Crystal & Symmetry & System & Method & Result & observed \\
\hline
Hf$_{4}$Rh$_{3}$Zn & I4/mmm, #139 & - & DFT-r2SCAN & field gradient Vzz (Hf) -8.03 ×10²¹ V/m²; field gradient's asymmetry (Hf) 0.37; quadrupole coupling size (Hf) 654 MHz; highest NQR line (Hf) 138 MHz; field gradient Vzz (Zn) -2.49 ×10²¹ V/m²; field gradient's asymmetry (Zn) 0.00 & - \\
LiAg$_{3}$Ru$_{2}$O$_{6}$ & C2/m, #12 & at 300 K & DFT-r2SCAN & lattice thermal conductivity 9.0 W/(m K); isotopically pure lattice thermal conductivity 9.1 W/(m K); lattice thermal conductivity in 100 nm grains 5.7 W/(m K); lattice thermal diffusivity 3.3 mm²/s; isochoric heat capacity 2.71 MJ/(m³ K); heat capacity weighted anharmonic linewidth percent of frequency 2.1 & - \\
Sr$_{3}$Zn$_{4}$Ga$_{2}$ & C2/m, #12 & - & DFT-r2SCAN & wavelength (dip in reflectance) 430 nm; reflectance (dip in reflectance) 25 % & - \\
MnUO$_{4}$ & Imma, #74 & - & r2SCAN+U & electrons per atom (filled shells, Mn 3d) 5.1; band centre from the valence band top (filled shells, Mn 3d) -2.92 eV; electrons per atom (filled shells, U 6d) 1.6; band centre from the valence band top (filled shells, U 6d) -4.91 eV; electrons per atom (filled shells, U 5f) 2.4; band centre from the valence band top (filled shells, U 5f) -3.24 eV & - \\
Ba$_{7}$BrClF$_{12}$ & P-6, #174 & - & DFT-r2SCAN & field gradient Vzz (Br) 1.39 ×10²¹ V/m²; field gradient's asymmetry (Br) 0.00; quadrupole coupling size (Br) 10.4 MHz; highest NQR line (Br) 5.18 MHz; field gradient Vzz (Cl) 0.71 ×10²¹ V/m²; field gradient's asymmetry (Cl) 0.00 & - \\
YPdIn & P-62m & - & DFT-r2SCAN & percent change of axes for 1 percent of volume (a) 0.28; percent change of axes for 1 percent of volume (c) 0.43 & - \\
UCo3B2 & P6/mmm & - & DFT-r2SCAN & net moment 0.3 μB per atom & - \\
La2PdZn3Al4 & P-4m2 & - & DFT-r2SCAN & mean Bader charge (La) 1.45 e; mean Bader charge (Pd) -1.95 e; mean Bader charge (Zn) -1.35 e; mean Bader charge (Al) 0.77 e & - \\
BaTm$_{2}$CuO$_{5}$ & Pnma, #62 & - & r2SCAN+U & quadrupole coupling size (Cu) 71.1 MHz; highest NQR line (Cu) 35.6 MHz & - \\
SrTiNiAs$_{2}$ & I-4m2, #119 & - & DFT-r2SCAN & elastic constant (C11) 133 GPa; elastic constant (C12) 47.8 GPa; elastic constant (C13) 48.3 GPa; elastic constant (C33) 93.2 GPa; elastic constant (C44) 22.9 GPa; elastic constant (C66) 39.7 GPa & - \\
AlAsO$_{3}$ & Pnma, #62 & - & G₀W₀@r2SCAN (with r2SCAN's spin-orbit coupling added) & calculated least direct gap by G0W0 with spin-orbit coupling 5.74 eV; calculated excess of the least direct gap over the band gap by G0W0 with spin-orbit coupling 0.09 eV & - \\
NH$_{4}$LiPO$_{3}$F & P2$_{1}$/c, #14 & - & r2SCAN and r2SCAN+rVV10 & static permittivity 6 & - \\
La$_{2}$Ru$_{3}$Si$_{5}$ & Ibam, #72 & - & DFT-r2SCAN & colour CIELAB (L*) 73; colour CIELAB (a*) 0.00; colour CIELAB (b*) 4; colour CIELAB (C*) 4 & - \\
C9H7FO & P-1 & - & r2SCAN+rVV10 & electrons per atom (filled shells, F 2p) 5.3; band centre from the valence band top (filled shells, F 2p) -5.88 eV & - \\
RbHgPuS3 & Cmcm & - & r2SCAN+rVV10 & band centre from the valence band top (filled shells, Pu 5f) -0.73 eV; electrons per atom (filled shells, S 3p) 4.8; band centre from the valence band top (filled shells, S 3p) -2.99 eV & - \\
YRuSb & Pnma, #62 & - & DFT-r2SCAN & electrons per atom (filled shells, Sb 5p) 3.4; band centre from the Fermi level (filled shells, Sb 5p) -3.85 eV & - \\
CdSnO3 & Cmcm & on the lattice of SrSnO3 & r2SCAN+rVV10 & calculated smallest direct gap 0.912 eV & unstrained CdSnO3 (Pnma): band gap 3.0 eV (powder) \\
Cr4SeS5 & P1 & - & r2SCAN+rVV10 & volume 17 Å³ per atom & - \\
C13H16N4OS & P-1 & - & r2SCAN+rVV10 & hole mass (at 16° from [1−10]) 20 m_e; hole mass (at 18° from [110]) 39 m_e & - \\
RbNiRuCl6 & P312 & - & r2SCAN+U+rVV10 shifted to the HSE06 gap & refractive index at long wavelengths 1.84; electronic permittivity 3.39; refractive index at 589 nm 1.94; birefringence at long wavelengths 0.091; birefringence at 589 nm 0.163; onset of direct absorption at 1 per μm 2.22 eV & - \\
Ba2Ca4Bi3F2 & I4/mmm & - & r2SCAN+rVV10 & nearest neighbours (Ca–F) 2.46 Å; nearest neighbours (Ba–F) 3.15 Å; nearest neighbours (Ca–Bi) 3.26 Å & - \\
beta-Ga$_{2}$O$_{3}$ & C2/m, #12 & Be$_{\mathrm{Ga}}$–In$_{\mathrm{Ga}}$ complex & DFT-HSE06 & net spin moment (charge +1) 2 μB; net spin moment (charge 0) 1 μB; net spin moment (charge -1) 0 μB & - \\
stibnite Sb2S3 & Pnma & +0.75% uniaxial strain along [001] & sX-LDA & calculated smallest direct gap 1.632 eV & unstrained Sb2S3 (Pnma): smallest direct gap 1.72 eV (single crystal, direct, optical absorption) \\
ZnS & P3m1, #156 & at 300 K & DFT-r2SCAN & lattice thermal conductivity 25 W/(m K); isotopically pure lattice thermal conductivity 28 W/(m K); lattice thermal conductivity in 100 nm grains 9.1 W/(m K); lattice thermal diffusivity 13 mm²/s; isochoric heat capacity 1.91 MJ/(m³ K); heat capacity weighted anharmonic linewidth percent of frequency 1.8 & ZnS (cubic, F-43m): thermal conductivity 27 W/(m K) (single crystal, undoped) \\
AgGaGeSe$_{4}$ & I-4, #82 & conduction electrons & r2SCAN with spin–orbit coupling & highest power factor over relaxation time (300 K) 6.8 ×10¹⁰ W/(m K² s); highest power factor over relaxation time (600 K) 21 ×10¹⁰ W/(m K² s); highest power factor over relaxation time (900 K) 32 ×10¹⁰ W/(m K² s) & - \\
KLaP2Se6 & P21/c & - & DFT-HSE06 & calculated least direct gap 3.01 eV; calculated band gap with spin-orbit coupling 2.97 eV & - \\
HfMn12 & C2 & - & DFT-r2SCAN & plasma frequency 1.16 eV; rms Fermi velocity 1.29 ×10⁵ m/s; resistivity times mean free path 53.8 ×10⁻¹⁶ Ω m²; lowest plasma frequency 1.11 eV; highest plasma frequency 1.27 eV; resistivity times mean free path along best axis 41.4 ×10⁻¹⁶ Ω m² & - \\
cubic ReO3 & Pm-3m & at 12 GPa & DFT-r2SCAN & density of states within about 0.2 eV of the Fermi level 0.197 states/eV per atom; mean Fermi velocity 9.497 10⁵ m/s; Drude plasma energy (mean over directions) 6.094 eV; resistivity times mean free path, ρλ (mean over directions) 12.56 10⁻¹⁶ Ω m² & ReO3 (Pm-3m): plasma energy 5.5 eV (by Drude analysis of optical data, on a bulk sample) \\
MnAl$_{3}$ & P-3m1, #164 & - & DFT-r2SCAN & shear modulus 69 GPa; Young's modulus 168 GPa & - \\
AlCrS$_{3}$ & Pnma, #62 & - & DFT-r2SCAN & mean Bader basin volume (Al) 5.2 Å³; mean Bader basin volume (Cr) 9.8 Å³; mean Bader basin volume (S) 29.0 Å³ & - \\
1T-HfS$_{2}$ & P-3m1, #164 & - & Boltzmann equation in r2SCAN+D4 & share of the lattice thermal conductivity that is tunnelling between modes at 300 K by the Boltzmann equation in r2SCAN 1.00 %; mean lattice thermal conductivity at 300 K by the Boltzmann equation in r2SCAN 13.04 W/(m K); mean width of the phonons, as a share of their frequency, in r2SCAN with dispersion forces at 300 K 2.9 %; lattice thermal conductivity in its worst direction at 300 K by the Boltzmann equation in r2SCAN 1.97 W/(m K); ratio of the lattice thermal conductivity in r2SCAN with dispersion forces at 300 K in the best direction to that in the worst 9.4 & - \\
YNi$_{3}$Cu$_{2}$ & P6/mmm, #191 & +0.75% biaxial strain in the (0001) plane & MACE-MPA-0 (machine-learned potential) & lowest optical phonon at the zone centre (negative if imaginary) 60.31 cm⁻¹ & - \\